{"compound": "SrCO₃", "space_group": "R3m", "experiment": "SrCO3 (SOL-A): standard entropy 23.2 cal/(mol K) (298 K); SrCO3 (strontianite, Pnma): heat capacity 19.46 cal/(mol K) (298 K)", "method": "PET-MAD, harmonic (on a structure that the potential relaxed and DFT didn't)", "ratio of the lowest phonon gap's upper edge to its lower (1 if there is no gap) by a learned potential": 2.52, "zero-point energy by a learned potential [meV per atom]": 95.3, "vibrational entropy at 298 K by a learned potential [J/(mol K)]": 104.0, "harmonic heat capacity at 298 K by a learned potential [J/(mol K)]": 82.0}
{"compound": "Cs₄Sb₂S₅", "space_group": "C2", "method": "a learned potential, harmonic, on a structure that the potential relaxed and DFT didn't", "ratio of the lowest phonon gap's upper edge to its lower (1 if there is no gap) by a learned potential": 1.09, "zero-point energy by a learned potential [meV per atom]": 24.4, "vibrational entropy at 298 K by a learned potential [J/(mol K)]": 495}
{"compound": "Li₂VO(P₂O₇)", "space_group": "P2₁/c", "method": "harmonic phonons (r2SCAN+U, with PBEsol+U's Born charges)", "vibrational entropy at 298 K by r2SCAN+U [J/(mol K)]": 202, "lowest phonon among the waves that double the cell (negative if imaginary) by r2SCAN+U [cm⁻¹]": 39, "ratio of the lowest phonon gap's upper edge to its lower (1 if there is no gap) by r2SCAN+U": 1.01, "highest phonon at Γ without the LO shift by r2SCAN+U [cm⁻¹]": 1206, "most imaginary phonon (negative, or 0 if there is none) by r2SCAN+U [cm⁻¹]": 0, "lowest optical phonon at Γ (negative if imaginary) by r2SCAN+U [cm⁻¹]": 63}
{"compound": "BaPbW₂O₈", "space_group": "I-4", "method": "PET-OMAD-S (machine-learned potential)", "mean linear thermal expansion coefficient at 300 K [10⁻⁶/K]": 15.49, "mean Grüneisen parameter at 300 K": 1.436, "heat capacity at constant pressure at 300 K [J/(mol K)]": 240.5, "entropy at 298.15 K [J/(mol K)]": 329.5}
{"compound": "Co₂V₂O₇", "space_group": "P2₁/c", "method": "harmonic phonons (r2SCAN+U, with PBEsol+U's Born charges)", "vibrational entropy at 298 K by r2SCAN+U [J/(mol K)]": 202, "lowest phonon among the waves that double the cell (negative if imaginary) by r2SCAN+U [cm⁻¹]": 56, "ratio of the lowest phonon gap's upper edge to its lower (1 if there is no gap) by r2SCAN+U": 1.23, "highest phonon at Γ without the LO shift by r2SCAN+U [cm⁻¹]": 956, "most imaginary phonon (negative, or 0 if there is none) by r2SCAN+U [cm⁻¹]": 0, "lowest optical phonon at Γ (negative if imaginary) by r2SCAN+U [cm⁻¹]": 102}
{"compound": "GaAl₃", "space_group": "Pm-3m", "method": "PBEsol, quasi-harmonic to first order, at constant pressure", "heat capacity at constant pressure at 300 K by PBEsol [J/(mol K)]": 99.2}
{"compound": "AcN", "space_group": "P63/mmc", "method": "PET-MAD, harmonic (on a structure that the potential relaxed and DFT didn't)", "ratio of the lowest phonon gap's upper edge to its lower (1 if there is no gap) by a learned potential": 1, "zero-point energy by a learned potential [meV per atom]": 38.4, "vibrational entropy at 298 K by a learned potential [J/(mol K)]": 65.4, "harmonic heat capacity at 298 K by a learned potential [J/(mol K)]": 44.8}
{"compound": "stishovite (SiO₂)", "experiment": "linear thermal expansion coefficient 8 10⁻⁶/K (stishovite, along a, 291 to 773 K), Grüneisen parameter 1.2 (stishovite), heat capacity 42.99 J/(mol K) (298.15 K, evaluated compilation), standard entropy 24 J/(mol K) (polycrystal, 298.15 K, thermal relaxation calorimetry)", "method": "PBEsol", "mean linear thermal expansion coefficient at 300 K [10⁻⁶/K]": 4.189, "mean Grüneisen parameter at 300 K": 1.220, "heat capacity at constant pressure at 300 K [J/(mol K)]": 42.36, "entropy at 298.15 K [J/(mol K)]": 24.768}